{"compound": "ordered K0.2Na0.8I", "space_group": "R-3m, rhombohedral", "method": "PET-MAD-S 1.6 (machine-learned potential)", "lowest ω_opt(Γ) (< 0 if imaginary) [cm⁻¹]": 30.37}
{"compound": "wurtzite gallium nitride", "system": "manganese–beryllium complex (Mn_Ga–Be_Ga)", "method": "r2SCAN meta-GGA", "(+1/0) CTL above the VBM [eV]": 0.86, "(0/−1) CTL above the VBM [eV]": 1.26, "(−1/−2) CTL above the VBM [eV]": 1.94}
{"compound": "U2CoS5", "space_group": "C2/c, monoclinic", "method": "r2SCAN meta-GGA", "remark": "without LO-TO splitting", "maximum zone-center phonon frequency (no LO-TO splitting) [cm⁻¹]": 330}
{"compound": "Immm Nb3B4(001) on Pm-3m ZrRh3(110)", "method": "r²SCAN+rVV10", "work of separation [J/m²]": 4.98, "minimum distance across the interface d_min [Å]": 2.26, "CPD [eV]": -0.605}
{"compound": "Ga4Zn2Ag3", "space_group": "P3m1, trigonal", "method": "r2SCAN meta-GGA", "absorption cross section per unit volume of a small sphere in water from 400 to 700 nm [μm²/μm³]": 6.5, "absorption cross section per unit volume of a small sphere in water from 700 to 1350 nm [μm²/μm³]": 1.7}
{"compound": "K3BP2", "space_group": "C2/c, monoclinic", "system": "p-type conduction", "method": "r²SCAN + SOC", "Seebeck coefficient S at T = 900 K and doping concentration 1e+18 cm⁻³ [uV/K]": 759, "Seebeck coefficient S at T = 900 K and doping concentration 1e+19 cm⁻³ [uV/K]": 561, "Seebeck coefficient S at T = 900 K and doping concentration 1e+20 cm⁻³ [uV/K]": 364, "Seebeck coefficient S at T = 900 K and doping concentration 1e+21 cm⁻³ [uV/K]": 174}
{"compound": "Zn2Hg2S3Te", "space_group": "P3m1, trigonal", "method": "MACE-MPA-0 (machine-learned potential)", "elastic tensor component C44 [GPa]": 10.15, "Poisson's ratio from the Hill-averaged bulk and shear moduli": 0.379, "aggregate compressional wave velocity VP [km s⁻¹]": 3.110, "polycrystalline transverse sound velocity [km s⁻¹]": 1.371, "Debye temperature from elastic constants [K]": 156.5}
{"compound": "Ti2MnS6", "space_group": "P-3m1, trigonal", "method": "r²SCAN + SOC", "spin-only saturation magnetization μ₀M_s [T]": 0.21}
{"compound": "CuBaF5", "space_group": "Immm, orthorhombic", "system": "absolute temperature 300 K", "method": "r2SCAN meta-GGA", "cubic force at classical thermal amplitudes (% of harmonic)": 18, "% of heat-carrying phonon scattering from 4ph processes": 24, "percentage contribution of tunneling to thermal conductivity": 19}
{"compound": "FeGeSi30(01-1) surface", "space_group": "P1, triclinic", "system": "non-spin-polarized", "method": "r2SCAN meta-GGA", "remark": "may be polar", "γ_surf [J/m²]": 1.46}
{"compound": "Y2NaKF8", "space_group": "Pmmm, orthorhombic", "method": "r2SCAN meta-GGA", "ΔE(VB1–VB2) [eV]": 0.14}
{"compound": "Au2RhMn", "space_group": "P4/mmm, tetragonal", "method": "r²SCAN + SOC", "local orbital moment on Rh for spin quantisation along the a axis [μ_B]": -0.010}
{"compound": "Fe3Mg2Ge4", "space_group": "Fmmm, orthorhombic", "method": "r2SCAN meta-GGA", "magnitude of the Ge quadrupole coupling constant [MHz]": 49.9, "highest pure quadrupole resonance frequency of germanium [MHz]": 8.29}
{"compound": "C20H12Ag2O4", "space_group": "C2/c, monoclinic", "method": "HSE06 hybrid DFT", "theoretical minimum direct energy gap [eV]": 3.75, "theoretical Eg (with SOC) [eV]": 3.70}
{"compound": "CoTi", "space_group": "Pm-3m, cubic", "method": "DFT (PBEsol)", "ΔEf [eV atom⁻¹]": -0.38, "experimental value": "formation enthalpy -82.6 kJ/mol (298 K, direct synthesis calorimetry)"}
{"compound": "C16H14O2S", "space_group": "P-1, triclinic", "method": "r²SCAN+rVV10", "Bader partial charge averaged over C sites [e]": 0.05, "Bader partial charge averaged over H sites [e]": 0.10, "Bader partial charge averaged over O sites [e]": -1.21, "Bader partial charge averaged over S sites [e]": 0.13}